Computed values

Formula	Space group	Case	Method	Remark	Result	experimental value
Ba2TmInSe5	Cmc21	(010) surface, ending in Se over InSe, from the bulk band edges	r²SCAN+rVV10	4f levels left out	surface electron affinity 4.37 eV	-
CoThGe	Cmcm, #63	-	DFT-r2SCAN	-	μ_0M_s 0.15 T; P(E_F) -50 %	-
K₂Cu₃Se₄O₁₂	P1̄, #2	-	DFT-r2SCAN	-	bulk elastic modulus 21 GPa	-
GaCuY₂	Fm3̄m, #225	-	DFT-PBEsol	-	minimum optical phonon frequency ω_min at the Γ point (imaginary modes negative) 71.56 cm^-1; electron mean free path at room temperature 3.306 nm	-
Sn₄Rh	P3₁21, #152	-1% biaxial strain in the (11-20) plane	DFT-r2SCAN	-	a-axis lattice constant 6.798 Å; c lattice constant 8.567 Å; density 8.316 g/cm³; average nearest-neighbor distance ⟨d_NN⟩ 2.749 Å; shortest Sn nearest-neighbour distance 2.708 Å; distance from Sn to its farthest first-shell neighbor 3.360 Å	unstrained Sn4Rh (P3121): a = 6.784, c = 8.616 Å (single crystal, 300 K, X-ray diffraction)
Co₉WV₂	R3m, #160	-	r²SCAN+SOC	-	spin-only saturation magnetization μ₀M_s 0.42 T	-
MoUCdO₆	P4₂nm, #102	-	r²SCAN+U	-	ΔE_hull 85 meV/atom; density 7.52 g/cm³	-
Sn₃AuLa₅	P6₃/mcm, #193	-	DFT-r2SCAN	-	net spin magnetic moment including spin–orbit interaction 1.66 μB per formula unit	-
MnAg₂SeO₆	R3, #146	-	PBEsol+DMFT	-	computed bandgap energy 1.25 eV	-
SnCuHf	P6₃mc, #186	-	DFT-r2SCAN	-	√⟨u_c²⟩ of Hf at 298 K 0.069 Å; rms thermal displacement of Hf atoms normal to the c axis at 298 K 0.074 Å; √⟨u_c²⟩ of Cu at 298 K 0.121 Å; rms thermal displacement of Cu atoms normal to the c axis at 298 K 0.084 Å; √⟨u_c²⟩ of Sn at 298 K 0.080 Å; rms thermal displacement of Sn atoms normal to the c axis at 298 K 0.070 Å	-
PtB	I4/mmm	-	DFT-r2SCAN	-	DOS at the Fermi level (SOC included) 0.09 per eV per atom; cohesive energy E_c including the spin-orbit interaction 5.87 eV/atom	-
TaO₅P	Pnma, #62	hole transport	r²SCAN+SOC	-	thermopower S with 1e+18 carriers/cm³ at 900 K 771 uV/K; thermopower S with 1e+19 carriers/cm³ at 900 K 573 uV/K; thermopower S with 1e+20 carriers/cm³ at 900 K 374 uV/K; thermopower S with 1e+21 carriers/cm³ at 900 K 171 uV/K	-
NiFe5	P2/m	-	PET-OMat-S (machine-learned potential)	-	formation energy from the elements 0.08 eV/atom	-
PbAgEr	P6̄2m, #189	-	DFT-r2SCAN	-	mean atoms-in-molecules (AIM) basin volume for Er 18.3 Å3; mean atoms-in-molecules (AIM) basin volume for Ag 22.7 Å3; mean atoms-in-molecules (AIM) basin volume for Pb 31.0 Å3	-
Na₂AsS₃	C2/m, #12	-	r²SCAN shifted to the HSE06 gap	-	optical absorption edge at 1 μm⁻¹ (direct transitions only) 3.43 eV; computed E_onset − E_g 0.37 eV; optical absorption edge at 10 μm⁻¹ (direct transitions only) 3.51 eV; direct absorption coefficient at 589 nm 0.00 per μm; photovoltaic efficiency limit of a 0.5 μm film from direct optical transitions 1.5 %	-
Sc2NiGe3	Cm	-	DFT-r2SCAN	-	3d-projected local density of states at the Fermi level per eV per scandium atom 0.92; 3d-projected local density of states at the Fermi level per eV per nickel atom 0.53; 4s-projected local density of states at the Fermi level per eV per germanium atom 0.046; 4p-projected local density of states at the Fermi level per eV per germanium atom 0.31	-